{"formula": "K3Cu3Th2S7", "sg": "Cmcm", "measured": "optical gap 2.49 eV (at an unstated temperature, by optical spectroscopy)", "xc": "vdW-DF3-opt2", "calculated direct band gap [eV]": 1.37}